Computed values

r2SCAN run on hexagonal YbZnIn (space group P63/mmc) finished: net magnetization = 0.00 μB per atom
HSE06 run on cubic Rb2GeCl6 (space group Fm-3m) finished: calculated minimum direct energy gap = 3.26 eV, calculated electronic band gap Eg with SOC included = 3.23 eV
r2SCAN+rVV10 run on C16H24N2NiO10S2 (space group P-1) finished: formation energy = -0.43 eV/atom
r2SCAN run on tetragonal BeInGaSe4 (space group I-4) finished: bulk modulus B = 45 GPa
Hartree-Fock run on monoclinic Bi3SbSe2Te4 (space group Pm) finished: calculated Eg^dir = 4.936 eV
r2SCAN run on hexagonal La5Pb3S (space group P63/mcm) finished: net spin magnetic moment including spin–orbit interaction = 1.05 μB per formula unit
r2SCAN run on orthorhombic Ga7AlP6As2 (space group Cmm2), silicon substituting for arsenic, 1-in-4 replacement finished: lattice parameter along the a axis = 7.748 Å, unit-cell parameter b = 7.753 Å, cell parameter along the c axis = 11.11 Å, doped-site bond distance d_avg, averaged over the 4 nearest neighbours = 2.397 Å, relative variation of the volume per atom = -0.170 %
HSE06 run on bixbyite indium sesquioxide, interstitial tungsten (W(i)) diffusion, charge state +6 (remark: r2SCAN's barrier changed by -1.14 eV from the smaller supercell to the larger, so it may not be converged in the cell's size; In r2SCAN a form with the displaced host atom further from the guest, or the host further rearranged, lies up to 1.2 eV below the lowest compact form) finished: E_mig for 3D diffusion = 1.93 eV
r2SCAN + spin-orbit coupling run on Ag2CdSnSe2S2 (space group Fmm2), holes (remark: The undoped crystal's own electrons and holes change the coefficient by 10 μV/K or more up to 10¹⁹ per cm³ at 600 K and up to 10²⁰ at 900 K, and the second set's often at heavier doping and lower temperature too. Those values, of which some even have their sign reversed, hang on the gap, and on giving electrons and holes the same relaxation time. r2SCAN usually makes a gap too narrow. HSE06 gives these bands a gap of 0.91 eV) finished: peak thermoelectric power factor per relaxation time at 300 K = 16 ×10¹⁰ W/(m K² s), peak thermoelectric power factor per relaxation time at 600 K = 40 ×10¹⁰ W/(m K² s), peak thermoelectric power factor per relaxation time at 900 K = 60 ×10¹⁰ W/(m K² s)
r2SCAN+rVV10 run on P-31m Ta2N(10-10)/Pnna GeAsSe(001) interface (remark: this method failed a lab check: work of separation) finished: work of separation (WoS) = 2.15 J/m²
PBEsol+U run on rhombohedral Sr7CaIr2O12 (space group R32) finished: highest polar LO phonon frequency = 569 cm^-1
the Boltzmann equation for a metal (on r2SCAN's electron-phonon coupling, with PBEsol's spin-orbit correction) run on RuSn2 (space group I4/mcm) finished: conduction-electron mean free path at 300 K calculated with r2SCAN plus any correction for spin-orbit interaction = 5.6 nm, phonon-limited electrical resistivity at 300 K = 21.68 μΩ-cm, ρ(300 K) for 8 nm × 8 nm wire (r2SCAN, SOC-corrected where applicable) = 32.7 μΩ-cm, Drude momentum relaxation time of electrons at 300 K in r2SCAN, with any spin-orbit coupling correction included = 7.8 fs, r2SCAN electrical resistivity anisotropy ratio (max/min, including any SOC correction) = 1.87, phonon-limited resistivity at 300 K along the most conductive direction (r2SCAN, with any spin-orbit correction) = 18.31 μΩ-cm
r2SCAN+rVV10 run on Sr3ScBi3 (space group C2/m) finished: me* at 4° from [10−1] = 0.53 mₑ, me* at 11° from [101] = 1.1 mₑ, effective electron mass in the b direction = 3.6 mₑ
r2SCAN run on tetragonal Hf2Au3 (space group I4/mmm) finished: σ_abs/V for a small spherical nanoparticle in water at λ = 400–700 nm = 15 μm²/μm³, σ_abs/V for a small spherical nanoparticle in water at λ = 700–1350 nm = 5.4 μm²/μm³
r2SCANh run on B6O (space group R-3m) finished: bulk modulus B = 241 GPa; vs experiment: bulk modulus = 223 GPa (ceramic, 298 K, with <1% boron, extrapolated to zero porosity)
r2SCAN run on tetragonal AuSn3 (space group I4/mmm) finished: interband contribution to ε2 at 0.5 eV = 50, interband contribution to ε2 at 0.75 eV = 40, interband contribution to ε2 at 1 eV = 52, interband contribution to ε2 at 1.25 eV = 58, interband contribution to ε2 at 1.5 eV = 48, interband contribution to ε2 at 2 eV = 28
r2SCAN run on hexagonal Ca2Pd6As3 (space group P-62m) finished: interband contribution to ε2 at 3 eV = 11, interband contribution to ε2 at 5 eV = 5.1
r2SCAN + spin-orbit coupling run on trigonal Ca2In2S5 (space group P-3m1) (remark: The undoped crystal's own electrons and holes change the coefficient by 10 μV/K or more up to 10¹⁸ per cm³ at 900 K, and the second set's often at heavier doping and lower temperature too. Those values hang on the gap, and on giving electrons and holes the same relaxation time. r2SCAN usually makes a gap too narrow. HSE06 gives these bands a gap of 1.64 eV) finished: Seebeck coefficient at zero doping and 600 K with 1/τ(E) ∝ DOS(E) = -931 μV/K, Seebeck coefficient at zero doping and 900 K with 1/τ(E) ∝ DOS(E) = -631 μV/K
HSEsol run on CsCl-type YRh finished: formation energy = -1.01 eV/atom; vs experiment: formation enthalpy = -152 kJ/mol
r2SCAN run on tetragonal YMn2Ga2C (space group P4/mmm) finished: interband contribution to ε2 at 3 eV = 13, interband contribution to ε2 at 5 eV = 8.0
r2SCAN+rVV10 run on Pm-3m TiIr3(100) on F-43m CdSe(100) finished: d_min (film–substrate) = 2.49 Å, interface dipole = 1.06 eV
r2SCAN run on monoclinic Mg2VNi3Sb3 (space group Cc) finished: energy above the ground-state hull = 0.0 meV atom⁻¹, E_coh per atom = 3.73 eV/atom, density ρ = 6.76 g/cm3, formation energy with SOC = -0.426 eV/atom
r2SCAN run on hexagonal Fe3Sn2Ge (space group P6/mmm) finished: formation energy = 0.07 eV/atom
HSE06 run on CuAu-I In0.5Al0.5As finished: calculated band gap Eg = 1.53 eV
r2SCAN run on cubic ordered Ta0.5Nb0.5Mo (space group F-43m) finished: Fermi-level DOS projected onto Ta 5d orbitals (per eV per Ta atom) = 0.59, Fermi-level DOS projected onto Nb 4d orbitals (per eV per Nb atom) = 0.63, Fermi-level DOS projected onto Mo 4d orbitals (per eV per Mo atom) = 0.45
r2SCAN with HSE06 band edges run on cubic ordered In1.5Ga0.5O3 (space group Ia-3), silicon substituting for gallium, in the growth environment that most promotes this defect (remark: further charges may be stable) finished: ΔHf (EF = E_VBM + Eg/2) = -0.26 eV
optB86b-vdW run on kawazulite (Bi2Te2Se), -1.5% [1-100] uniaxial strain finished: calculated band gap Eg = 0.16 eV; vs experiment: unstrained Bi2Te2Se (kawazulite, rhombohedral tetradymite-type, R-3m): band gap = 0.3 eV (single crystal, 295 K, infrared reflectance with Kramers-Kronig analysis)
r2SCAN+rVV10 run on C2/c Ta2O5(100) on R-3 MgTiO3(01-12) finished: work of separation (WoS) = 2.61 J/m², d_min (film–substrate) = 1.92 Å, interface dipole = 1.83 eV
PET-OMat-S (machine-learned potential) run on orthorhombic In2Ga2P3As (space group Amm2), neutral phosphorus vacancy (site 2 of 2), relative to the pure elements, supercell of 32 atoms finished: E_f = 2.17 eV
r2SCAN run on PbMg2Cl6 (space group P-31m) finished: bulk modulus B = 13 GPa
r2SCAN+rVV10 run on Pbca ZnAs(010) on Fm-3m HgF2(110) finished: work of separation (WoS) = 1.66 J/m², d_min (film–substrate) = 1.96 Å
r2SCAN run on cubic gadolinium oxyhydride (space group F-43m) finished: separation of the two highest valence bands in the VBM spin channel = 0.00 eV